{"compound": "Ba-Zn-Ga compound BaZnGa", "space_group": "Imm2, no. 44", "method": "DFT (r2SCAN)", "energy above hull [meV/atom]": 42, "cohesive energy [eV/atom]": 2.49, "states at Fermi level [per eV per atom]": 0.43, "unenhanced Sommerfeld coefficient [mJ/(mol K²)]": 3.03, "density [g/cm³]": 5.73}
{"compound": "Pd8Bi2Sb", "space_group": "Immm", "method": "DFT (r2SCAN)", "energy above hull [meV/atom]": 37, "cohesive energy [eV/atom]": 3.91, "states at Fermi level [per eV per atom]": 0.42, "unenhanced Sommerfeld coefficient [mJ/(mol K²)]": 10.8, "density [g/cm³]": 11.77, "formation energy with spin-orbit coupling [eV/atom]": -0.245}
{"compound": "Sc-Pd-Pt-Zn compound ScPdPtZn", "space_group": "I-4m2, no. 119", "method": "DFT (r2SCAN)", "energy above hull [meV/atom]": 14, "cohesive energy [eV/atom]": 4.76, "states at Fermi level [per eV per atom]": 0.32, "unenhanced Sommerfeld coefficient [mJ/(mol K²)]": 3.04, "density [g/cm³]": 10.95, "formation energy with spin-orbit coupling [eV/atom]": -0.928}
{"compound": "Y-Mg-Zr compound Y₅Mg₄Zr", "space_group": "P4/mmm, no. 123", "method": "DFT (r2SCAN)", "energy above hull [meV/atom]": 40, "cohesive energy [eV/atom]": 3.36, "states at Fermi level [per eV per atom]": 0.79, "unenhanced Sommerfeld coefficient [mJ/(mol K²)]": 18.6, "density [g/cm³]": 3.77}
{"compound": "La7C3I10", "space_group": "P-1", "method": "r2SCAN+rVV10", "energy above hull [meV/atom]": 0.0, "cohesive energy [eV/atom]": 4.82, "states at Fermi level [per eV per atom]": 0.21, "unenhanced Sommerfeld coefficient [mJ/(mol K²)]": 9.8, "density [g/cm³]": 5.42, "formation energy with spin-orbit coupling [eV/atom]": -1.448}
{"compound": "CeYCu₂Si₂ (cerium yttrium copper silicide)", "space_group": "P-3m1, no. 164", "method": "DFT (r2SCAN)", "energy above hull [meV/atom]": 0.0, "cohesive energy [eV/atom]": 4.89, "states at Fermi level [per eV per atom]": 0.46, "unenhanced Sommerfeld coefficient [mJ/(mol K²)]": 6.48, "density [g/cm³]": 5.85}
{"compound": "Dy-Cd compound DyCd₃", "space_group": "Cmcm, no. 63", "method": "DFT (r2SCAN)", "energy above hull [meV/atom]": 0.0, "states at Fermi level [per eV per atom]": 0.44, "unenhanced Sommerfeld coefficient [mJ/(mol K²)]": 4.12, "density [g/cm³]": 8.97}
{"compound": "SrBi₂FeO₆ (strontium bismuth iron oxide)", "space_group": "R3, no. 146", "method": "r2SCAN+U", "energy above hull [meV/atom]": 132, "states at Fermi level [per eV per atom]": 0.04, "unenhanced Sommerfeld coefficient [mJ/(mol K²)]": 1.0, "density [g/cm³]": 7.45, "formation energy with spin-orbit coupling [eV/atom]": -1.593}
{"compound": "vanadium diselenide (VSe2)", "space_group": "P6₃/mmc, no. 194", "method": "r2SCAN+rVV10", "energy above hull [meV/atom]": 10, "cohesive energy [eV/atom]": 4.29, "states at Fermi level [per eV per atom]": 0.22, "unenhanced Sommerfeld coefficient [mJ/(mol K²)]": 1.59, "density [g/cm³]": 5.64}
{"compound": "UAs", "space_group": "R-3m", "method": "DFT (r2SCAN)", "energy above hull [meV/atom]": 0.0, "cohesive energy [eV/atom]": 5.37, "states at Fermi level [per eV per atom]": 0.57, "unenhanced Sommerfeld coefficient [mJ/(mol K²)]": 2.70, "density [g/cm³]": 10.12, "formation energy with spin-orbit coupling [eV/atom]": -1.196, "lab value": "UAs (Fm-3m): cohesive energy 1046 kJ/mol, or 5.421 eV per atom (heats of formation), Sommerfeld coefficient 53.2 mJ/(mol K²), formation enthalpy -234.3 kJ/mol (298.15 K, National Bureau of Standards selected thermochemical value); UAs (face-centred cubic, Fm-3m): density 10.77 g/cm³"}
{"compound": "Zr₁₀In₃Sb₃ (zirconium indium antimonide)", "space_group": "P-62m, no. 189", "method": "DFT (r2SCAN)", "energy above hull [meV/atom]": 4, "cohesive energy [eV/atom]": 5.09, "states at Fermi level [per eV per atom]": 0.48, "unenhanced Sommerfeld coefficient [mJ/(mol K²)]": 18.1, "density [g/cm³]": 7.42, "formation energy with spin-orbit coupling [eV/atom]": -0.610}
{"compound": "YHf2P3", "space_group": "P-3m1", "method": "DFT (r2SCAN)", "energy above hull [meV/atom]": 32, "cohesive energy [eV/atom]": 6.05, "states at Fermi level [per eV per atom]": 0.30, "unenhanced Sommerfeld coefficient [mJ/(mol K²)]": 4.26, "density [g/cm³]": 7.74, "formation energy with spin-orbit coupling [eV/atom]": -1.547}
{"compound": "Sr-Ag-Zn compound Sr₂Ag₃Zn₅", "space_group": "Ibam, no. 72", "method": "DFT (r2SCAN)", "energy above hull [meV/atom]": 42, "cohesive energy [eV/atom]": 2.17, "states at Fermi level [per eV per atom]": 0.43, "unenhanced Sommerfeld coefficient [mJ/(mol K²)]": 10.1, "density [g/cm³]": 6.46}
{"compound": "Fe-Co-Rh compound Fe₆CoRh₅", "space_group": "Immm, no. 71", "method": "DFT (r2SCAN)", "energy above hull [meV/atom]": 11, "cohesive energy [eV/atom]": 5.21, "states at Fermi level [per eV per atom]": 0.79, "unenhanced Sommerfeld coefficient [mJ/(mol K²)]": 22.4, "density [g/cm³]": 9.60}
{"compound": "calcium ferrate(IV) (CaFeO3)", "space_group": "P2₁/c, no. 14", "method": "r2SCAN+U", "energy above hull [meV/atom]": 0.0, "states at Fermi level [per eV per atom]": 0.06, "unenhanced Sommerfeld coefficient [mJ/(mol K²)]": 0.70, "density [g/cm³]": 4.46}
{"compound": "Ni₁₄AlSi (nickel aluminum silicide)", "space_group": "P4/mmm, no. 123", "method": "DFT (r2SCAN)", "energy above hull [meV/atom]": 32, "cohesive energy [eV/atom]": 4.77, "states at Fermi level [per eV per atom]": 1.17, "unenhanced Sommerfeld coefficient [mJ/(mol K²)]": 44.0, "density [g/cm³]": 8.56}
{"compound": "HfMnAs (hafnium manganese arsenide)", "space_group": "P2₁/m, no. 11", "method": "DFT (r2SCAN)", "energy above hull [meV/atom]": 13, "cohesive energy [eV/atom]": 4.91, "states at Fermi level [per eV per atom]": 0.46, "unenhanced Sommerfeld coefficient [mJ/(mol K²)]": 3.24, "density [g/cm³]": 10.68, "formation energy with spin-orbit coupling [eV/atom]": -0.755}
{"compound": "Zr-Ag compound Zr₂Ag", "space_group": "Cmcm, no. 63", "method": "DFT (r2SCAN)", "energy above hull [meV/atom]": 78, "cohesive energy [eV/atom]": 4.77, "states at Fermi level [per eV per atom]": 1.05, "unenhanced Sommerfeld coefficient [mJ/(mol K²)]": 7.41, "density [g/cm³]": 7.65}
{"compound": "Ca2AgAu4Ge3", "space_group": "P-4m2", "method": "DFT (r2SCAN)", "energy above hull [meV/atom]": 68, "cohesive energy [eV/atom]": 3.67, "states at Fermi level [per eV per atom]": 0.35, "unenhanced Sommerfeld coefficient [mJ/(mol K²)]": 8.2, "density [g/cm³]": 9.52, "formation energy with spin-orbit coupling [eV/atom]": -0.447}
{"compound": "Co-Ru-Ir compound Co₃RuIr₃", "space_group": "P6₃/m, no. 176", "method": "DFT (r2SCAN)", "energy above hull [meV/atom]": 107, "cohesive energy [eV/atom]": 5.89, "states at Fermi level [per eV per atom]": 1.01, "unenhanced Sommerfeld coefficient [mJ/(mol K²)]": 16.73, "density [g/cm³]": 15.7, "formation energy with spin-orbit coupling [eV/atom]": 0.077}
{"compound": "Au₅Si₂Bi₂", "space_group": "P-1, no. 2", "method": "DFT (r2SCAN)", "energy above hull [meV/atom]": 92, "cohesive energy [eV/atom]": 3.37, "states at Fermi level [per eV per atom]": 0.30, "unenhanced Sommerfeld coefficient [mJ/(mol K²)]": 6.30, "density [g/cm³]": 12.4, "formation energy with spin-orbit coupling [eV/atom]": 0.083}
{"compound": "Cu₆FeO₈ (copper iron oxide)", "space_group": "Fm-3m, no. 225", "method": "r2SCAN+U", "energy above hull [meV/atom]": 80, "states at Fermi level [per eV per atom]": 0.01, "unenhanced Sommerfeld coefficient [mJ/(mol K²)]": 0.3, "density [g/cm³]": 5.05}
{"compound": "Dy2Cr2C3", "space_group": "C2/m", "method": "DFT (r2SCAN)", "energy above hull [meV/atom]": 0.0, "states at Fermi level [per eV per atom]": 0.41, "unenhanced Sommerfeld coefficient [mJ/(mol K²)]": 6.72, "density [g/cm³]": 8.24, "net moment without 4f moments [μB per formula unit]": 0.00}
{"compound": "Cr-Fe-Co compound CrFeCo₂", "space_group": "P4/mmm, no. 123", "method": "DFT (r2SCAN)", "energy above hull [meV/atom]": 203, "cohesive energy [eV/atom]": 4.31, "states at Fermi level [per eV per atom]": 0.68, "unenhanced Sommerfeld coefficient [mJ/(mol K²)]": 6.40, "density [g/cm³]": 8.21}